Calculated properties

intermetallic NbVMn2 (space group Fm-3m) / DFT-r2SCAN / μ_0M 0.23 T / electron spin polarisation at ε_F 22 %
intermetallic Sc2Ni9Zn (space group P4/mmm) / DFT-r2SCAN / μ_0M 0.22 T / electron spin polarisation at ε_F -66 %
sodium magnesium plutonium chloride Na2MgPuCl8 (space group P2/m) / r2SCAN+rVV10 / μ_0M 0.15 T
rubidium cerium scandium sulfide Rb3Ce2ScS6 (space group C2/m) / r2SCAN+rVV10 / μ_0M 0.070 T
cesium beryllium plutonium fluoride CsBe2PuF8 (space group R32) / DFT-r2SCAN / μ_0M 0.29 T
Cs2Pt(NO3)5 (space group P3221) / DFT-r2SCAN / μ_0M 0.032 T
Na2VO(P2O7) (space group P21/c) / r2SCAN+U / μ_0M 0.037 T
intermetallic Fe2Co (space group Cmmm) / DFT-r2SCAN / μ_0M 2.48 T / electron spin polarisation at ε_F -26 %; vs observed: Fe2Co (phase not stated): saturation magnetisation 2.43 T (298 K, saturation induction, approximate composition)
Cr2Ti3Sb(PO4)6 (space group P1) / r2SCAN+U / μ_0M 0.18 T
Cs6Fe3Br14 (space group P1) / r2SCAN+U+rVV10 / μ_0M 0.052 T
intermetallic Ni5Cu7 (space group Cmmm) / DFT-r2SCAN / μ_0M 0.20 T / electron spin polarisation at ε_F -49 %
Li2Fe2Si4O11 (space group P-1) / r2SCAN+U / μ_0M 0.44 T
intermetallic Ni7Sn (space group Fm-3m) / DFT-r2SCAN / μ_0M 0.48 T / electron spin polarisation at ε_F -69 %
iron vanadium telluride FeV2Te4 (space group C2/m) / DFT-r2SCAN / μ_0M 0.55 T / electron spin polarisation at ε_F 22 %
intermetallic Ti4MnCu3 (space group P4/mmm) / DFT-r2SCAN / μ_0M 0.28 T / electron spin polarisation at ε_F 4 %
rubidium calcium plutonium oxide Rb2CaPu3O12 (space group P-1) / r2SCAN+U / μ_0M 0.076 T
rubidium tantalum bromide Rb2TaBr6 (space group Fm-3m) / r2SCAN+rVV10 / μ_0M 0.041 T
intermetallic Sc6InSn (space group P4/mmm) / DFT-r2SCAN / μ_0M 0.29 T / electron spin polarisation at ε_F 65 %
Cs3U3SnSe8 (space group R-3m) / r2SCAN+rVV10 / μ_0M 0.16 T / electron spin polarisation at ε_F 100 %
CaEuPBr (space group R3m) / r2SCAN+rVV10 / μ_0M 0.74 T / electron spin polarisation at ε_F 99 %
LiBaHgF6 (space group P312) / DFT-r2SCAN / μ_0M 0.079 T / electron spin polarisation at ε_F -100 %
intermetallic Ni2Pt5Zn (space group Pbam) / DFT-r2SCAN / μ_0M 0.29 T / electron spin polarisation at ε_F -30 %
cesium cerium bismuth selenide Cs3CeBi2Se6 (space group C2/m) / r2SCAN+rVV10 / μ_0M 0.029 T
cesium sodium neptunium fluoride CsNaNpF6 (space group P-31c) / r2SCAN+U / μ_0M 0.17 T
barium nickel rhenium oxide Ba2NiReO6 (space group Fm-3m) / DFT-r2SCAN / μ_0M 0.27 T; vs observed: saturation moment per atom 0.1 μB
intermetallic Ni3Pt2 (space group P-1) / DFT-r2SCAN / μ_0M 0.59 T / electron spin polarisation at ε_F -66 %
barium calcium fluoride BaCaF5 (space group Pmmm) / DFT-r2SCAN / μ_0M 0.11 T / electron spin polarisation at ε_F -100 %
Ca2LaNi6Pt3 (space group R-3m) / DFT-r2SCAN / μ_0M 0.15 T / electron spin polarisation at ε_F -41 %
intermetallic Ba4RhIn (space group C2/c) / DFT-r2SCAN / μ_0M 0.005 T / electron spin polarisation at ε_F 39 %
ZrTi5Mn4 (space group P4/mmm) / DFT-r2SCAN / μ_0M 0.19 T / electron spin polarisation at ε_F -45 %
barium platinum aluminum oxide Ba5Pt2AlO11 (space group Pnma) / DFT-r2SCAN / μ_0M 0.038 T / electron spin polarisation at ε_F -98 %
Rb3ThPu2S6 (space group C2/m) / r2SCAN+rVV10 / μ_0M 0.37 T / electron spin polarisation at ε_F 100 %